orthorhombic Ti$_{4}$MgN$_{5}$ (Immm), (001) facet, 14.9 Å thick film by HSE06 => electronic DOS in a window of about ±0.2 eV centered on the Fermi energy 0.272 states/eV per atom
triclinic C$_{16}$H$_{12}$N$_{2}$O$_{3}$ (P$\bar{1}$) by r2SCAN + spin-orbit coupling => magnitude of the valence-band spin splitting 0.00 meV, linear-in-k valence-band spin-splitting parameter 0.00 eV Å, spin-splitting energy ΔE (CB) 0.00 meV, coefficient α of the linear-in-k spin splitting in the conduction band 0.00 eV Å
tetragonal HgMgS$_{2}$ (P$\bar{4}$m2), electrons as charge carriers by r2SCAN + spin-orbit coupling => peak thermoelectric power factor per relaxation time at 300 K 1.7 ×10¹⁰ W/(m K² s), peak thermoelectric power factor per relaxation time at 600 K 4.7 ×10¹⁰ W/(m K² s), peak thermoelectric power factor per relaxation time at 900 K 8.5 ×10¹⁰ W/(m K² s)
monoclinic C$_{13}$H$_{13}$N$_{3}$OS (P2$_{1}$) by r2SCAN+rVV10 shifted to the HSE06 gap => refractive index at 589 nm nearly normal to the bc plane 1.72, refractive index for 589 nm light polarised parallel to the b-axis 2.16, n(589 nm) at 4° from c 2.47
glassy gallium tin zinc oxide (Ga$_{0.39}$Sn$_{0.34}$Zn$_{0.27}$O$_{1.535}$) by r2SCAN+rVV10 (remark: a learned potential made the glass) => ρ 6.020 g/cm³, E-modulus 125.024 GPa, mean coordination of the cations 5.029, mean bond length 1.990 Å, formation energy -1.816 eV atom⁻¹
V2Rh3 (Immm) by r2SCAN => imaginary dielectric function ε$_{2}$ (interband only) at 3 eV 28, imaginary dielectric function ε$_{2}$ (interband only) at 5 eV 8.1
PdNiCu2 (R-3m) by PBEsol (remark: without LO-TO splitting) => highest-frequency Γ mode without LO–TO splitting 283 cm-1
rhombohedral Nb$_{2}$Ti$_{3}$La$_{2}$Ba$_{4}$O$_{18}$ (R$\bar{3}$m) by r2SCAN (remark: has imaginary modes; without LO-TO splitting) => highest-frequency Γ mode without LO–TO splitting 836 cm-1
tetragonal BiInCoLa$_{2}$ (P4/mmm) by r2SCAN+rVV10 => Bi 6p partial density of states at the Fermi level per eV per Bi atom 0.13
C8H8N2OS (P-1) by r2SCAN+rVV10 => E_above_hull 188 meV/atom, cohesive energy 4.93 eV atom⁻¹, mass density 1.60 g/cm³
monoclinic LiDFP (C2/c) by r2SCAN => mean atomic volume 14.6 Å³ per atom
rhombohedral Sn$_{2}$GeSi (R$\bar{3}$m) by PBEsol => formation enthalpy 0.13 eV atom⁻¹
tetragonal ZnLa$_{2}$RaO$_{5}$ (I4/mcm) by r2SCAN => electric field gradient V$_{zz}$ at Ra -16.5 ×10²¹ V/m², Ra-site field-gradient asymmetry parameter 0.00, electric field gradient V$_{zz}$ at La 8.30 ×10²¹ V/m², La-site field-gradient asymmetry parameter 0.01, magnitude of e²qQ/h at the La site 41.4 MHz, highest nuclear quadrupole resonance frequency of lanthanum 8.86 MHz
rhombohedral GaZn$_{2}$MgLa$_{4}$ (R$\bar{3}$m) by r2SCAN => CIELAB lightness L* 83, CIE 1976 a* coordinate -5, b* value 5, chroma (C*$_{ab}$) 7
Pd8AgGe2 (Immm) by r2SCAN => absorption cross section per particle volume (C$_{abs}$/V) for a small sphere immersed in water, 400 to 700 nm 19 μm²/μm³, absorption cross section per particle volume (C$_{abs}$/V) for a small sphere immersed in water, 700 to 1350 nm 4.3 μm²/μm³
Sc2Ni2Cu (Immm) by r2SCAN => scandium 3d occupation number per atom 1.9, occupied Sc 3d band center relative to the Fermi level -2.16 eV, nickel 3d occupation number per atom 8.9, occupied Ni 3d band center relative to the Fermi level -2.12 eV, copper 3d occupation number per atom 9.7, occupied Cu 3d band center relative to the Fermi level -3.18 eV
hexagonal AlZn$_{4}$Pt$_{2}$Si (P$\bar{6}$m2) by LDA (remark: doubtful: it includes the strain energy of another functional's geometry) => formation enthalpy -0.51 eV atom⁻¹
orthorhombic NiZr$_{3}$Sb$_{7}$ (Pnma) by r2SCAN => mean atomic volume 22.9 Å³ per atom; vs experiment: volume 22.50 Å³/atom (295 K, diffraction)
monoclinic AuCsI$_{2}$Br$_{2}$ (P2$_{1}$/c) by r2SCAN+rVV10 => E_above_hull 7 meV/atom, cohesive energy 2.54 eV atom⁻¹, mass density 5.44 g/cm³, formation energy with SOC -0.789 eV atom⁻¹
Sc10Al3Sb3 (P-62m) by r2SCAN => Sc–Al nearest-neighbor distance 2.86 Å, Sc–Sb nearest-neighbor distance 2.88 Å, distance between nearest scandium atoms 2.89 Å
tetragonal GaCaSr$_{2}$N$_{3}$ (P4/mmm) by PBEsol => calculated bandgap energy 0.00 eV
tetragonal AlMg$_{2}$Ca$_{3}$ (P4/mmm) by r2SCAN => absorption cross section per particle volume (C$_{abs}$/V) for a small sphere immersed in water, 400 to 700 nm 29 μm²/μm³, absorption cross section per particle volume (C$_{abs}$/V) for a small sphere immersed in water, 700 to 1350 nm 7.4 μm²/μm³
monoclinic AgInAs$_{2}$ (P2/m) by r2SCAN => calculated bandgap energy 0.00 eV
trigonal Pt$_{3}$Sb$_{4}$Te$_{2}$ (P31m), (0001) facet by RPA, on RPBE's structures => CO adsorption energy E$_{ads}$ calculated within the random-phase approximation (RPA) -0.06 eV
monoclinic YSmRb$_{2}$Se$_{4}$ (P2/m) by r2SCAN+rVV10 => Y–Se nearest-neighbor distance 2.89 Å, Sm–Se nearest-neighbor distance 2.93 Å, Rb–Se nearest-neighbor distance 3.39 Å
tetragonal SnIn$_{2}$ZnN$_{4}$ (I$\bar{4}$) by r2SCAN => mean atomic volume 14.5 Å³ per atom
Zr2Pt2AlBi (No. 122) by r2SCAN => electron effective mass m* 0.85 m_e
InGa2N3 (Cmc21) by r2SCAN (remark: signs depend on the cell's orientation) => electro-optic coefficient r$_{33}$ -1.29 pm/V, electro-optic coefficient r$_{13}$ 0.90 pm/V, electro-optic coefficient r$_{23}$ 0.56 pm/V, electro-optic coefficient r$_{51}$ 0.53 pm/V, electro-optic coefficient r$_{42}$ 0.20 pm/V
cubic Ni$_{2}$Y$_{2}$O$_{7}$ (Fd$\bar{3}$m) by GW (G₀W₀@r2SCAN) => quasiparticle weight at the valence band maximum 0.66, QP weight at the CBM 0.66
LaRuSi2 (P21/m), Au substituting for Ru, 1 in 8 by r2SCAN => electronic DOS in a window of about ±0.4 eV centered on the Fermi energy 0.376 states/eV per atom
monoclinic C$_{2}$H$_{4}$O$_{2}$SSe (Pc), under 3 GPa by rVV10 => calculated bandgap energy 2.59 eV
L12 Pt$_{3}$Mn (Pm$\bar{3}$m) by r2SCAN => average QTAIM charge of Mn 1.12 e, average QTAIM charge of Pt -0.37 e